compound & symmetry & case & method & remark & result & measured \\
\hline
NiPt4Zn5 & P4/mmm & - & DFT (r2SCAN) & - & unscreened free-carrier plasma energy ħω_p 6.76 eV; minimum unscreened ħω_p over polarizations 6.44 eV; localised surface plasmon Q factor (−ε_1/ε_2) for 633 nm light 0.40; α_s (opaque sample) 35 %; luminous transmittance T_lum for a 10 nm thin film 30 %; spectral width of the hyperbolic regime 0.00 eV & - \\
MgRh6Ru & P4/mmm & - & DFT (r2SCAN) & - & unscreened free-carrier plasma energy ħω_p 5.77 eV; minimum unscreened ħω_p over polarizations 4.36 eV; energy of the lowest plasmon mode 8.54 eV; localised surface plasmon Q factor (−ε_1/ε_2) for 633 nm light 0.83; α_s (opaque sample) 22 %; luminous transmittance T_lum for a 10 nm thin film 10 % & - \\
CuEuLuS3 & Cmcm & Mössbauer hyperfine parameters of 151Eu & DFT (r2SCAN) & - & isomer shift at Eu nuclei (EuF3 standard) -12.9 mm/s; quadrupole coupling eQV_zz at the Eu site 6.23 mm/s; electric field gradient V_zz at Eu 4.96 ×10²¹ V/m²; Eu quadrupolar asymmetry parameter η_Q 0.97 & - \\
InGaZnO4 & R3m & Hg substituting for In, 1 in 4 & hybrid DFT (HSE06) & - & calculated largest eigenvalue gap in the neighborhood of the Fermi level 1.653 eV; calculated occupied-unoccupied gap 0.000 eV; total spin moment m_s of the cell 1 μ_B; maximum atom-resolved spin moment 0.161 μ_B & undoped InGaZnO4 (R-3m): band gap 3.27 eV (powder, optical gap) \\
AsO6SbSr & P312 & - & DFT-PBEsol & - & lowest Γ-point phonon frequency excluding acoustic modes (imaginary reported as negative) 126.5 1/cm; ε_∞ (isotropic average) 3.525; direction-averaged n(0) 1.877; birefringence (n_e − n_o) -0.190 & - \\
La0.5Y0.5Al0.5In0.5O3/SrHfO3 heterostructure (substrate: NdScO3(001)) & - & - & a dielectric-dependent hybrid with spin–orbit coupling & this method failed a lab check: barrier for electrons & band offset CBM(SrHfO3) − CBM(La0.5Y0.5Al0.5In0.5O3) -0.001 eV & - \\
Al16Co3Y4 & P4/mmm & - & DFT (r2SCAN) & - & PDOS(E_F) of yttrium 4d orbitals per eV per atom of Y 0.28; PDOS(E_F) of cobalt 3d orbitals per eV per atom of Co 0.38; PDOS(E_F) of aluminum 3p orbitals per eV per atom of Al 0.13 & - \\
CuPO3 & Pbcm & - & r²SCAN+rVV10 & - & avg. Bader charge (Cu) 0.72 e; avg. Bader charge (P) 3.86 e; avg. Bader charge (O) -1.52 e & - \\
O4TeZn & P2/c & - & DFT (r2SCAN) & - & rms vibrational amplitude of Zn in the a direction at 298 K 0.088 Å; √⟨u_b²⟩ of Zn at 298 K 0.088 Å; 298 K rms displacement ⟨u_c²⟩^(1/2) of zinc atoms 0.075 Å; rms vibrational amplitude of Te in the a direction at 298 K 0.059 Å; √⟨u_b²⟩ of Te at 298 K 0.057 Å; 298 K rms displacement ⟨u_c²⟩^(1/2) of tellurium atoms 0.055 Å & - \\
Bi7Cl8O8Pb & Pmm2 & (001) surface & r²SCAN+rVV10 & - & specific surface energy 0.2 J m⁻² & - \\
O7P2V2 & P21/c & - & r²SCAN+U & - & volume 11 Å^3/atom & - \\
Co2Ni4Pt & Imm2 & (010) surface, 7.0 Å thick layer & EAM (force field) & - & specific surface energy 2.1 J m⁻² & - \\
BiGeS5Sr2 & Cmc21 & (010) surface, S-terminated, with S beneath & r²SCAN+rVV10 & - & average surface stress (f_xx + f_yy)/2 (positive in tension) -0.3 N/m & - \\
CuO8ScW2 & P-1 & p-type conduction & r²SCAN with spin–orbit coupling & The undoped crystal's own electrons and holes change the coefficient by 10 μV/K or more up to 10¹⁹ per cm³ at 900 K, and the second set's often at heavier doping and lower temperature too. Those values, of which some even have their sign reversed, hang on the gap, and on giving electrons and holes the same relaxation time. r2SCAN usually makes a gap too narrow. HSE06 gives these bands a gap of 2.08 eV & thermopower at 300 K for a doping level of 1e+18 cm⁻³ 637 μV K⁻¹; thermopower at 300 K for a doping level of 1e+19 cm⁻³ 440 μV K⁻¹; thermopower at 300 K for a doping level of 1e+20 cm⁻³ 250 μV K⁻¹; thermopower at 300 K for a doping level of 1e+21 cm⁻³ 104 μV K⁻¹ & - \\
NbS & P-6m2 & - & DFT (r2SCAN) & - & ΔE_f -1.1 eV per atom & - \\
NiPd2Te4 & C2/m & (001) surface, 11.6 Å thick layer & hybrid DFT (HSE06) & - & electronic DOS in a window of about ±0.2 eV centered on the Fermi energy 0.482 states/eV per atom & - \\
monoclinic HfO2 & P21/c & titanium replacing hafnium neighboring calcium replacing hafnium (Ti_Hf–Ca_Hf) & hybrid DFT (HSE06) & - & metastable (1−/2−) CTL above the VBM 1.04 eV; metastable (1−/2−) CTL below the CBM 4.65 eV & - \\
CsOsC3O3Cl3 & P21/c & - & DFT (r2SCAN) & - & energy above hull (E_hull) 6 meV per atom; atomisation energy per atom 5.17 eV per atom; density 3.26 g cm⁻³; formation energy E_f calculated with spin–orbit coupling (SOC) -1.158 eV per atom & - \\
BiLiSr & Pnma & - & r²SCAN+rVV10 & - & incompressibility 33 GPa & - \\
NaLiSi2O5·2H2O & C2/c & - & DFT (r2SCAN) & - & rms vibrational amplitude of Na in the a direction at 298 K 0.138 Å; √⟨u_b²⟩ of Na at 298 K 0.129 Å; 298 K rms displacement ⟨u_c²⟩^(1/2) of sodium atoms 0.126 Å; rms vibrational amplitude of Li in the a direction at 298 K 0.103 Å; √⟨u_b²⟩ of Li at 298 K 0.123 Å; 298 K rms displacement ⟨u_c²⟩^(1/2) of lithium atoms 0.101 Å & - \\
Cu3Ru3Ti4 & P4/mmm & - & DFT (r2SCAN) & - & ΔE_f -0.5 eV per atom & - \\
Hf2S4Se2Sn & Cm & - & r²SCAN+rVV10+SOC & - & volume 24 Å^3/atom & - \\
orthorhombic SrZrO3(010)/MgRh2O4(100) heterojunction & - & - & r²SCAN+rVV10 with HSE06 band edges & - & band offset VBM(SrZrO3) − VBM(MgRh2O4) -1.07 eV; band offset CBM(SrZrO3) − CBM(MgRh2O4) 1.12 eV & - \\
BaU2O7 & I41/amd & holes & r²SCAN with spin–orbit coupling & The holes are so heavy that they may hop rather than move in bands, which the calculation assumes & thermopower at 300 K for a doping level of 1e+18 cm⁻³ 779 μV K⁻¹; thermopower at 300 K for a doping level of 1e+19 cm⁻³ 581 μV K⁻¹; thermopower at 300 K for a doping level of 1e+20 cm⁻³ 383 μV K⁻¹; thermopower at 300 K for a doping level of 1e+21 cm⁻³ 187 μV K⁻¹ & - \\